Calculated properties

According to HSE06, melilite-type Ca2CoSi2O7 has a largest sphere-integrated Co moment magnitude of 2.51 μ_B. Measurements on it find an ordered moment of 3.1 μB (for Co, give or take 0.2, at 2 K, by neutron diffraction, on a single crystal).
According to HSE06, CuZnF6 [R-3] has a largest sphere-integrated Cu moment magnitude of 1.07 μ_B and a largest sphere-integrated Zn moment magnitude of 0.14 μ_B.
At the HSE06 level, Na2Li2MoO4 [P-1] shows a largest sphere-integrated Mo moment magnitude of 1.07 μ_B.
At the HSE06 level, MnSnF6 [R-3] shows a largest sphere-integrated Mn moment magnitude of 4.29 μ_B.
At the HSE06 level, Cu3TiO4 [P2_1/c] shows a largest sphere-integrated Cu moment magnitude of 0.74 μ_B.
At the HSE06 level, C13H9CuN3O3S2 [P-1] shows a largest sphere-integrated Cu moment magnitude of 0.73 μ_B.
At the HSE06 level, ZrW4O12 [I4/mmm] shows a largest sphere-integrated W moment magnitude of 0.36 μ_B.
According to HSE06, La2MgRhO6 [P2_1/c] has a largest sphere-integrated Rh moment magnitude of 0.57 μ_B.